Ti4TaV3Mn2 [#38], uniaxially strained by +3% along [100] | BEEF-vdW | volume: 14.8 Å³ per atom
SrSmAlO4 [#107] | r²SCAN | volume: 12.1 Å³ per atom
BaAgGa2 [#63] | PET-OMAD-S (machine-learned potential) | volume: 24.1 Å³ per atom
CaMg3Rh2 [P6/mmm] | r²SCAN | volume: 19.9 Å³ per atom
La2CuGe [Fm-3m] | HISS+SOC | volume: 25.7 Å³ per atom
SrCaPd2Al4Si2 [#5] | r²SCAN | volume: 19.1 Å³ per atom
MgCu4Zn8 [#87] | r²SCAN | volume: 13.4 Å³ per atom
CuFeS2 [#82], uniaxially strained by +3% along [001] | GGA-PBEsol | volume: 17.0 Å³ per atom [lab value: unstrained CuFeS2 (I-42d): volume = 18.22 Å³/atom (diffraction)]